Reported measurements

compound & method & unit-cell volume [Å³] \\
\hline
BaSnH6O6 (P21/c, Z = 4, 293 K, diffraction) & experiment & 578.8 \\
PuRh3 (Pm-3m, Z = 1, diffraction) & experiment & 64.43 \\
CdSnAs2 (chalcopyrite, I-42d, Z = 4, powder XRD) & experiment & 443.6 \\
CdS (F-43m, 8 atoms per cell, diffraction) & experiment & 196.1 \\
Cu2ZnSiSe4 (Pmn21, Z = 2, 295 K, X-ray powder diffraction) & experiment & 340.2 \\
LiMn2O4 (Fd-3m, 56 atoms per cell, diffraction) & experiment & 561 \\
Cd2Ge7O16 (P-4b2, 50 atoms per cell, X-ray diffraction) & experiment & 592.3 \\
AgAuF4 (I4/mcm, 24 atoms per cell, synchrotron powder XRD) & experiment & 362.8 \\
Cs2Au2I6 (tetragonal distorted perovskite, I4/mmm, 20 atoms per cell, single crystal, 298 K, single-crystal X-ray diffraction) & experiment & 829.4 \\
TbMnO3 (Pnma, Z = 4, diffraction) & experiment & 229.8 \\
Zn2CuAu (Cu2MnAl type, Fm-3m, 16 atoms per cell) & experiment & 228.3 \\
Au3F8 (P21/c, 22 atoms per cell, diffraction) & experiment & 323.7 \\
KFeS2O8 (C2/m, Z = 2, diffraction) & experiment & 329.3 \\
Ca3Al2Si3O12 (grossularite garnet, Ia-3d, Z = 8) & experiment & 1651 \\
NdCr2Si2C (CeMg2Si2 type, P4/mmm, Z = 1, polycrystal, X-ray powder diffraction) & experiment & 86.1 \\
NbNi3 (I4/mmm, Z = 2, diffraction) & experiment & 97.1 \\
ZrSiO4 (zircon, I41/amd, Z = 4) & experiment & 260.1 \\
Cd3Nd (probably Fe3Al type (D0_3), Fm-3m, Z = 4, originally reported as B32 structure) & experiment & 370.5 \\
Cr2Ge2Te6 (trigonal, R-3, hexagonal axes, 30 atoms per cell, 270 K) & experiment & 820.8 \\
GdNi5 (P6/mmm, 6 atoms per cell) & experiment & 82.75 \\
Zr6Ni16Ge7 (Mg6Cu16Si7 type, Fm-3m, Z = 4) & experiment & 1597 \\
BiAuCl6 (P-1, 32 atoms per cell, diffraction) & experiment & 867.4 \\
C3HCl2 (P21/c, 24 atoms per cell, 295 K, diffraction) & experiment & 387 \\
BaPr2CoS5 (I4/mcm, 36 atoms per cell, diffraction) & experiment & 836.2 \\
SiO2 (C2/c, 24 atoms per cell, diffraction) & experiment & 413.3 \\
Co2HfAl (L2_1, Fm-3m, Z = 4) & experiment & 218.1 \\
Cu2OSeO3 (cubic P2_13, P213, 56 atoms per cell, 10 K, synchrotron X-ray powder diffraction) & experiment & 707.6 \\
Rb8AlAu3O4 (P212121, 64 atoms per cell, diffraction) & experiment & 1786 \\
Ru (P63/mmc, 2 atoms per cell, 293 K) & experiment & 27.11 \\
NiZn (L1_0, P4/mmm, 2 atoms per cell) & experiment & 23.77 \\
Na4Sn3F10 (C2/c, Z = 4, diffraction) & experiment & 1237 \\
DyAl3 (Ni3Ti type, P63/mmc, 16 atoms per cell) & experiment & 306.9 \\